DFT results

Calculations on MoNbSi [Pnma, orthorhombic] with r²SCAN yield a permittivity at 633 nm (ε1) of 4.6 and a permittivity at 633 nm (ε2) of 23. Calculations on Ba3WO5Cl2 [Cmcm] with r²SCAN (remark: without LO-TO splitting) yield a highest zone-center phonon of 927 cm-1. With r2SCAN+U, we obtain for CsCuLaO3 [C2/m, monoclinic] a mean Bader charge (Cs) of 0.81 e, a mean Bader charge (La) of 2.09 e, a mean Bader charge (Cu) of 0.98 e and a mean Bader charge (O) of -1.29 e. With r²SCAN, we obtain for AlFe2Ni [P4/mmm, tetragonal] a unscreened plasma energy of free electrons of 4.62 eV, a least unscreened plasma energy over polarisations of 4.21 eV, a lowest plasmon of 19.11 eV, a plasmonic quality −ε1/ε2 at 633 nm of 0.36, a sunlight absorbed by an opaque piece of 38 % and a daylight through a 10 nm film of 26 %. Calculations on hole transport in InSbSe [Pm, monoclinic] with HSE06+SOC yield a Seebeck coefficient at 900 K (doping 1e+18 per cm³) of 613 μV/K, a Seebeck coefficient at 900 K (doping 1e+19 per cm³) of 416 μV/K, a Seebeck coefficient at 900 K (doping 1e+20 per cm³) of 224 μV/K and a Seebeck coefficient at 900 K (doping 1e+21 per cm³) of 69 μV/K. Calculations on CoGeRh [P4/nmm, tetragonal] with r²SCAN yield a bulk modulus of 197 GPa. Calculations on SeZn4Zr3 [I4/mcm, tetragonal] with r²SCAN yield a plasma frequency of 3.19 eV, a rms Fermi velocity of 3.23 ×10⁵ m/s, a resistivity times mean free path of 17.6 ×10⁻¹⁶ Ω m², a lowest plasma frequency of 2.88 eV, a highest plasma frequency of 3.73 eV and a resistivity times mean free path along best axis of 13.3 ×10⁻¹⁶ Ω m². With r2SCAN+rVV10, we obtain for BeBr10Sc6 [P-1, triclinic] an electron density of states mass of 2.6 m_e, an effective density of conduction states at 300 K of 1e+20 per cm³, a distance to the next conduction band of its spin of 0.02 eV, a hole mass of 3.4 m_e, a hole density of states mass of 5.0 m_e and an effective density of valence states at 300 K of 2.8e+20 per cm³. With r²SCAN, we obtain for CaGa3Sr2Zn4 [P-4m2, tetragonal] a plasma frequency of 4.21 eV, a rms Fermi velocity of 5.45 ×10⁵ m/s, a resistivity times mean free path of 16.4 ×10⁻¹⁶ Ω m², a lowest plasma frequency of 3.76 eV, a highest plasma frequency of 4.42 eV and a resistivity times mean free path along best axis of 15.0 ×10⁻¹⁶ Ω m². Calculations on triclinic copper metavanadate with G0W0 from r2SCAN yield a least direct gap within one spin by G0W0 from r2SCAN of 2.43 eV, a splitting of the conduction edge between the spins by G0W0 from r2SCAN of 0.00 eV, a band gap by G0W0 from r2SCAN of 2.40 eV and a splitting of the valence edge between the spins by G0W0 from r2SCAN of 0.00 eV. Calculations on strontium zinc oxide [R-3m, rhombohedral] (+2% biaxial strain parallel to (10-10)) with GGA-PBEsol yield an electron effective mass of 0.49 m_e. With r²SCAN, we obtain for 24R-silicon carbide an isochoric specific heat at 298 K of 0.660 J/(g K). With HSE, we obtain for O5S2Sc2Ti2 [I4/mmm, tetragonal] a calculated least direct gap of 1.60 eV and a calculated band gap with spin-orbit coupling of 1.56 eV. Calculations on AlCNb2 [R-3m, rhombohedral] with HSE yield a lowest optical phonon at the zone centre (negative if imaginary) of 169.2 cm⁻¹. Calculations on Fe8Mo3Ti [P3m1, trigonal] with r²SCAN yield a log moment slope with log volume of 1.10 and a hydrostatic bulk modulus of 183 GPa. With r²SCAN, we obtain for ε-InNi [P6/mmm, hexagonal] a mean Bader charge (Ni) of -0.37 e and a mean Bader charge (In) of 0.37 e. Calculations on Cr5Se8 [C2/m, monoclinic] with r²SCAN yield a formation energy of -0.8 eV/atom. With r²SCAN, we obtain for BNSn2Ti4 [P-3m1, trigonal] a nearest neighbours (Ti–N) of 2.12 Å, a nearest neighbours (Ti–B) of 2.19 Å and a nearest neighbours (Ti–Sn) of 2.96 Å. Calculations on AlO6Sr2V [Fm-3m, cubic] with PET-MAD-S 1.6 (machine-learned potential) yield a volume of 11 Å³/atom. With optB86b-vdW, we obtain for C3Ge2Si4Sn3 [Cm, monoclinic] (remark: doubtful: it includes the strain energy of another functional's geometry) an energy of mixing from SnGe2C and SnSi2C in the R3m structure of 43.82 meV/atom. With r²SCAN, we obtain for LaNi2Pd3 [P6/mmm, hexagonal] a calculated band gap of 0.0 eV. With BLYP, we obtain for cubic cesium cadmium chloride a volume of 32 Å³/atom. Experiment gives it a volume of 28.12 Å³/atom (diffraction). With r2SCAN0, we obtain for Be3Al2Si6O18 beryl an elastic constant C33 of 305 GPa, an elastic constant C44 of 69.0 GPa and an elastic constant C66 of 94.5 GPa. When it is measured, the C33 is 265 GPa (beryl, single crystal, 298 K, sea-green natural crystal), the C44 is 65.8 GPa (beryl, single crystal, 298 K) and the C66 is 86.6 GPa (beryl, single crystal, bending and twisting rods). Calculations on CoCuF6Fe [P42nm, tetragonal] with r2SCAN+U yield a rms displacement at 298 K (Cu, c) of 0.079 Å, a rms displacement at 298 K (Cu, perpendicular to c) of 0.103 Å, a rms displacement at 298 K (Co, c) of 0.079 Å, a rms displacement at 298 K (Co, perpendicular to c) of 0.100 Å and a rms displacement at 298 K (Fe, c) of 0.080 Å.